Simulation summary

| Formula | Symmetry | Case | Functional | Remark | Result | lab value |
|---|---|---|---|---|---|---|
| ilmenite-type sodium manganese trichloride | - | - | DFT (LDA) | - | magnetic moment 1.00 μ_B/atom | - |
| SrPbHf2O6 | No. 44 | - | DFT (r2SCAN) | without LO-TO splitting | highest optical phonon frequency at Γ 824 cm-1 | - |
| Ge0.95Cd0.05Se | No. 62 | random substitutional alloy | hybrid DFT (HSE06) | - | calculated E_gap with SO coupling 1.34 eV | - |
| ordered V3Ga0.5Al0.5 | No. 38 | - | DFT (r2SCAN) | - | d ln M/d ln V 6.25; K 154 GPa | - |
| α-quartz germanium(IV) oxide | - | Cr interstitial migration, 2+ charge state, unpaired electrons: 4 | DFT (r2SCAN) | - | migration barrier along [0 0 1] 0.40 eV; three-dimensional diffusion barrier (upper limit) 1.24 eV | - |
| AgAl3(BO3)4 | R32 | - | DFT (r2SCAN) | - | d ln M/d ln V 0.16; K 169 GPa | - |
| (110)-oriented Hf2Nb2Zn surface | No. 139 | 9.4 Å thick film | hybrid DFT (HSE06) | - | DOS near E_F (about ±0.2 eV) 0.623 states/eV per atom | - |
| C12H10MgO5S | No. 15 | H vacancy (V_H), 8f (0.19, 0.31, 0.2) | hybrid DFT (HSE06) | - | (0/−) level relative to the valence band maximum 2.95 eV; (0/−) level's depth below the conduction band minimum 1.23 eV | - |
| ordered Sc0.125Ga0.875N | No. 8 | N-site C (C_N), site 2a: 0.69 0 0.0 | r2SCAN with HSE06 band edges | further charges may be stable | zero-phonon line energy E_ZPL for capture of an electron by the defect with charge 0 2.26 eV; Franck–Condon shift for electron capture at charge 0 0.33 eV; mean phonon energy E_ph for capture of an electron by the 0 charge state 62 meV; peak photon energy emitted if electron capture by the 0 charge state is radiative 1.93 eV | - |
| ZrSnO4 | No. 88 | valence-band holes | r2SCAN + SOC | - | thermopower at 900 K for a doping level of 1e+18 cm⁻³ 912 uV/K; thermopower at 900 K for a doping level of 1e+19 cm⁻³ 713 uV/K; thermopower at 900 K for a doping level of 1e+20 cm⁻³ 515 uV/K; thermopower at 900 K for a doping level of 1e+21 cm⁻³ 318 uV/K | - |
| InSnVF6 | No. 1 | - | r2SCAN+U+rVV10 | - | V_zz at the In nucleus -4.93 ×10²¹ V/m²; indium electric field gradient (EFG) asymmetry parameter 0.18; In quadrupolar coupling constant C_Q (absolute value) 92.1 MHz; highest NQR transition frequency for In 15.3 MHz; V_zz at the Sn nucleus -16.2 ×10²¹ V/m²; tin electric field gradient (EFG) asymmetry parameter 0.20 | - |
| HfSn3S3Se5 | No. 156 | neutral Se vacancy (V_Se) (site 3 of 5), 36-atom supercell, referenced to the pure elements | PET-OMAD-S (machine-learned potential) | doubtful: it includes the strain energy of another functional's geometry | E_f 1.10 eV | - |
| double perovskite Sr2DyNbO6 | - | Dy-on-Nb antisite defect (Dy_Nb) | r2SCAN with HSE06 band edges | further charges may be stable | number of unpaired electrons outside 4f shells in charge state 0 0.00; number of unpaired electrons outside 4f shells in charge state -1 1; number of unpaired electrons outside 4f shells in charge state -2 0.00 | - |
| NaScS2 | R-3m | - | DFT (LDA) | - | calculated minimum direct band gap 2.302 eV | - |
| KNpSn2Cl8 | P-1 | - | r2SCAN+rVV10 | - | E_f -1.78 eV atom⁻¹ | - |
| La2MgPt3Al4 | No. 115 | - | DFT (r2SCAN) | - | volume-normalized absorption cross section of a small nanosphere in water (400–700 nm) 25 μm²/μm³; volume-normalized absorption cross section of a small nanosphere in water (700–1350 nm) 5.9 μm²/μm³ | - |
| MgMnP4O12 | No. 15 | - | r2SCAN+U | - | constant-volume specific heat (Cv, 298 K) 0.717 J/g·K | - |
| Ca2NbIr3 | No. 194 | - | DFT (r2SCAN) | - | worst-axis resistivity scaling figure of merit ρ_0 × λ 19.1 ×10⁻¹⁶ Ω m² | - |
| MgCoO2 | P21/m | - | hybrid DFT (HSE06) | - | calculated energy gap 4.02 eV | - |
| GeF3 | No. 148 | - | DFT (r2SCAN) | - | density of states effective mass for electrons 2.0 m₀; effective conduction band density of states (300 K) 6.9e+19 cm^-3; ΔE to next CB 1.60 eV; hole eff. mass 3.4 m₀; hole density-of-states effective mass 13 m₀; N_v at 300 K 1.2e+21 cm^-3 | - |
| Ca4RhPd | C2/c | - | DFT (r2SCAN) | - | 44 component of the elastic stiffness tensor in Voigt notation 15.5 GPa; 55 component of the elastic stiffness tensor in Voigt notation 16.4 GPa; 66 component of the elastic stiffness tensor in Voigt notation 6.6 GPa; 15 component of the elastic stiffness tensor in Voigt notation 5.8 GPa; 25 component of the elastic stiffness tensor in Voigt notation 3.9 GPa; 35 component of the elastic stiffness tensor in Voigt notation 0.5 GPa | - |
| ordered Sn0.25Ge1.75Te | No. 8 | - | rVV10 | - | volume per atom 30.2 Å3/atom | - |
| SrCaAl4O8 | Imm2 | F substituting for O (site 1 of 3), 1 in 24 | optPBE-vdW | - | calculated largest E_g near the Fermi energy 4.218 eV; calculated electronic gap between occupied and empty levels 0.000 eV | - |
| monocalcium ferrite | No. 62 | - | r2SCAN+U | - | shear elastic modulus 96 GPa; modulus of elasticity 245 GPa | - |
| TaIr2Ge2 | No. 58 | - | DFT (r2SCAN) | - | 44 component of the elastic stiffness tensor in Voigt notation 130 GPa; 55 component of the elastic stiffness tensor in Voigt notation 93.4 GPa; 66 component of the elastic stiffness tensor in Voigt notation 122 GPa | - |
| Mg4AgIn2 | No. 65 | - | DFT (r2SCAN) | - | worst-axis resistivity scaling figure of merit ρ_0 × λ 16.8 ×10⁻¹⁶ Ω m² | - |
| ZnMo8O10 | No. 80 | - | r2SCAN+U | - | magnetic moment 0.00 μ_B/atom | - |
| Hf4NiIr3 | I4/mmm | - | DFT (r2SCAN) | - | cohesive energy per atom with spin-orbit coupling (SOC) 6.82 eV atom⁻¹ | - |
| Ta4W | No. 166 | under uniaxial strain of -4.5% in the [11-20] direction, other dimensions fixed | SOGGA | - | calculated energy gap 0.00 eV | - |
| copper aluminium disulphide | No. 166 | - | DFT (r2SCAN) | - | volume per atom 18.5 Å3/atom | CuAlS2 (I-42d): volume 18.38 Å³/atom (diffraction) |
| Rb2Ag4S3 | No. 12 | Ag-site Sr (Sr_Ag), 4i position, fractional coordinates 0.48, 0, 0.87 | DD-RSH-CAM | - | (+/0) level relative to the valence band maximum 1.37 eV; (+/0) level's depth below the conduction band minimum 0.02 eV | - |
| LaSc5SiSe3S2 | No. 8 | - | DFT (PBEsol) | - | volume per atom 20.2 Å3/atom | - |